Calculated properties

monoclinic Ga8P2As3Sb3 (space group Pm, no. 6), Ge substitutional on Ga (GeGa) (site 1 of 8), sublattice concentration 1/16 by HSE06 -> calculated energy gap between occupied and unoccupied states 0.000 eV
monoclinic Pb4Cd3SeTe6 (space group C2/m, no. 12), Sn substitutional on Pb (SnPb) (next to 2 Se and 4 Te), 8.33% Sn-doped by r2SCAN -> calculated energy gap between occupied and unoccupied states 0.143 eV
monoclinic InGa4NAs4 (space group Cm, no. 8), neutral antisite Ga on the As sublattice (GaAs) (site 2 of 4), 30-atom supercell by PBEsol -> calculated energy gap between occupied and unoccupied states 0.000 eV
La2BiSbTe2 (space group P-4m2), Mn substituting for Bi, 1 in 4 by HSE06 (remark: doubtful: the moment doesn't fit the electron count, so bands are partly filled on this k-mesh) -> calculated energy gap between occupied and unoccupied states 0.000 eV, net spin magnetisation per cell 5.007 μ_B, maximum atom-resolved spin moment 4.718 μ_B
orthorhombic caesium octahydrotriborate (space group Cmcm, no. 63), C substitutional on B (CB) (5-fold site), sublattice concentration 1/18 by PBEsol -> calculated energy gap between occupied and unoccupied states 1.057 eV
monoclinic cobalt metaborate (space group C2/c, no. 15), Sb substitutional on Co (SbCo), 25% Sb-doped by r2SCAN+rVV10 (remark: not the ground state) -> calculated energy gap between occupied and unoccupied states 0.902 eV
chalcopyrite CuGaTe2 (space group I-42d), V substituting for Cu, 1 in 10 by HSEsol -> calculated energy gap between occupied and unoccupied states 0.680 eV, net spin magnetisation per cell 4 μ_B, maximum atom-resolved spin moment 3.033 μ_B
trigonal In6N5As (space group P31m, no. 157), neutral antisite As on the In sublattice (AsIn) (site 2 of 3), 36-atom supercell by LDA -> calculated energy gap between occupied and unoccupied states 0.000 eV
ilmenite NiTiO3 (space group R-3), Pt substituting for Ni, 1 in 8 by DD-r2SCANH (remark: not the ground state) -> calculated energy gap between occupied and unoccupied states 1.595 eV, net spin magnetisation per cell 14 μ_B, maximum atom-resolved spin moment 1.725 μ_B
monoclinic ZnBF5 (space group C2/c, no. 15), Bi substitutional on Zn (BiZn), sublattice concentration 1/4 by RS-DDH -> calculated energy gap between occupied and unoccupied states 5.362 eV, net spin magnetisation per cell 1 μ_B, maximum atom-resolved spin moment 0.233 μ_B
trigonal ZrSn3S8 (space group P3m1, no. 156), Nb substitutional on Sn (NbSn) (site 1 of 3), sublattice concentration 1/9 by r2SCAN+D3(BJ) -> calculated energy gap between occupied and unoccupied states 0.000 eV
hexagonal TaAgS2 (space group P6_3/mmc, no. 194), neutral Ta-site vacancy (VTa), 32-atom supercell by mBEEF (remark: doubtful: the moment doesn't fit the electron count, so bands are partly filled on this k-mesh) -> calculated energy gap between occupied and unoccupied states 0.000 eV
FeAl2 (space group Fddd) by HSE06 -> calculated energy gap between occupied and unoccupied states 0.785 eV
α-GeTe (space group R3m), Re substituting for Ge, 1 in 27 by r2SCAN -> calculated energy gap between occupied and unoccupied states 0.199 eV, calculated largest gap near EF 0.207 eV [experiment: undoped GeTe (distorted rock salt, R3m): band gap 0.6 eV]
orthorhombic NiTi2O5 (space group Cmcm, no. 63), neutral O-site vacancy (VO) (next to 2 Ni and 2 Ti), 48-atom supercell by HSE06 -> calculated energy gap between occupied and unoccupied states 0.176 eV, net spin magnetisation per cell 10 μ_B, maximum atom-resolved spin moment 1.729 μ_B
cubic MgZn3S4 (space group P-43m, no. 215), As substitutional on S (AsS), sublattice concentration 1/16 by PBE0-1/3 -> calculated energy gap between occupied and unoccupied states 2.459 eV, net spin magnetisation per cell 1 μ_B, maximum atom-resolved spin moment 0.344 μ_B